First-principles data

## CoReO₄Br (P6₃mc)
DFT-r2SCAN results
remark: the magnetic order is undecided
maximum local magnetic moment: 2.42 Bohr magnetons
magnetic polarization J: 0.24 T
E(lowest non-FM order) − E(FM): 0.0 meV per magnetic atom

## CaZn₂O₃ (I4/mmm)
rigid-ion Morse (force field) results
frequency of the lowest Γ-point optical mode (negative values denote imaginary frequencies): -100.3 cm^-1

## chalcopyrite AgFeSe₂
DFT-HSE06 results
theoretical direct band gap: 1.82 eV
density: 5.42 g/cm³

## UTa4C5 (R-3m)
the free ion's multiplets results
free-ion μ_eff of the f ion at 300 K: 3.7 Bohr magnetons

## Ni₃Fe (R3̄m), biaxial ε∥ = -1%, (0001) plane
SevenNet-0 (machine-learned potential) results
strain energy per atom: 1.476 meV per atom
mean in-plane stress (negative in compression): -2.198 GPa

## CuAlSeS (I2₁2₁2₁)
DFT-HSE06 results
theoretical E_gap: 2.7 eV

## CsAgBr₂ (Cmcm)
DFT-r2SCAN results
remark: without LO-TO splitting
maximum zone-center phonon frequency (no LO-TO splitting): 149 cm^-1

## zinc-blende AlP, P = 4 GPa
rSCAN results
cell volume per atom: 20 A^3/atom

## A15 Nb₃Pb
DFT-r2SCAN results
cell volume per atom: 19 A^3/atom
experiment: volume = 18.30 Å³/atom (diffraction)

## minrecordite CaZnC₂O₆
DFT-PBEsol results
hole eff. mass (directional harmonic avg.): 2.180 m0
arithmetic mean of the Voigt and Reuss shear moduli: 40.35 GPa
Hill-averaged Young's modulus: 107.0 GPa
highest Gamma-point phonon wavenumber of the calculated cell: 1412 cm^-1
mixing enthalpy with respect to R3̄c CaCO₃ and R3̄c ZnCO₃: 0.967 meV per atom
isotropic Poisson ratio (VRH): 0.326

## LuWO₄Cl (P1̄)
DFT-r2SCAN results
cell volume per atom: 17 A^3/atom

## CsS₂O₃ (C2)
r2SCAN+rVV10 results
density: 3.11 g/cm³
formation energy ΔEcp relative to the most competing phases: 53 meV per atom
E_coh per atom: 4.07 eV/atom

## MgGeSe3 (R-3)
DFT-PBEsol results
C33: 88.68 GPa
C44: 17.64 GPa
isotropic Poisson ratio (VRH): 0.344
longitudinal sound speed in the polycrystalline material: 4.256 km/s
shear sound speed (polycrystalline): 2.073 km/s
θD^el: 246.6 K

## BaMg₂Al₃ (P6/mmm), wavelength: 250, thickness: 10
DFT-PBEsol results
smallest principal value of ħω_p: 5.22 eV
ωp,mid/ωp,max (principal values): 0.99
reflectance (250 nm): 70 %
localized surface plasmon resonance quality factor −ε1/ε2 at 250 nm: 1.82
lightness in CIE L*a*b* colour space: 86
a*: 0.00

## MoNiP8 (P-31c)
DFT-PBE results
density: 4.50 g/cm³
formation energy ΔEcp relative to the most competing phases: 2 meV per atom
E_coh per atom: 4.20 eV/atom
electronic DOS g(EF): 0.19 per eV per atom

## SrRh₃Tl₅ (P6/mmm)
DFT-r2SCAN results
ΔEf: -0.1 eV/atom

## InAlP2 (P3m1), +2% biaxial strain in the (11-20) plane, other dimensions held
GW (G0W0@PBE) results
theoretical lowest direct bandgap: 1.992 eV
experiment: Al0.5In0.5P (alloy, F-43m): smallest direct gap = 2.69 eV (film, 5 K)

## OH2BrCl3 (Cm)
DFT-HSE06 results
theoretical E_gap: 3.4 eV

## fluorite-type PtAl2 (Fm-3m), at 3 GPa
DFT (LDA) results
frequency of the lowest Γ-point optical mode (negative values denote imaginary frequencies): 252.8 cm^-1

## VSbO₄ (P2₁/m)
r2SCAN+rVV10 results
lowest optical phonon frequency at Γ: 45 cm^-1
highest optical phonon frequency for q → 0 including the nonanalytic term: 974 cm^-1
smallest principal static dielectric constant: 6.34

## In₂AlN₃ (Immm)
GW (G0W0@PBE) results
theoretical lowest direct bandgap: 1.866 eV

## ordered K₀.₂₅Li₀.₇₅I (Pm3̄m)
PET-OMAD-S (machine-learned potential) results
ΔEf: -1.3 eV/atom

## Li₂VO₃ (R3̄c)
DFT-r2SCAN results
maximum local magnetic moment: 0.85 Bohr magnetons
magnetic polarization J: 0.24 T
absolute value of the spin polarization at EF: 100 %
E(lowest non-FM order) − E(FM): 12.8 meV per magnetic atom

## Tl₂FeGaS₄ (C2)
r2SCAN+rVV10 results
density: 5.81 g/cm³
formation energy ΔEcp relative to the most competing phases: 73 meV per atom
E_coh per atom: 3.71 eV/atom